Compound	Space group	Case	Theory	Result	observed
K1 La1 P2 S6	P21/c, No. 14	at 300 kelvin	r2SCAN meta-GGA	median free path (heat carriers) 22 nm; median speed (heat carriers) 2.1 km/s; median lifetime (heat carriers) 9.3 ps	-
Ba1 I2 O6	C2/c, No. 15	free carriers (electrons)	r2SCAN + spin-orbit coupling	highest power factor over relaxation time (300 K) 14 ×10¹⁰ W/(m K² s); highest power factor over relaxation time (600 K) 27 ×10¹⁰ W/(m K² s); highest power factor over relaxation time (900 K) 35 ×10¹⁰ W/(m K² s)	-
O6 Sr3 Te1	P21/c, No. 14	-	r2SCAN meta-GGA	volume 14.9 Å³/atom	O6 Sr3 Te1 (P-1): volume = 14.36 Å³/atom (296 K, diffraction)
Cl8 Cr1 Rb3 Tl3	C2/m, No. 12	-	HSE06 hybrid DFT	sizes of the largest moments within atomic spheres (Cr) 3.50 μB	-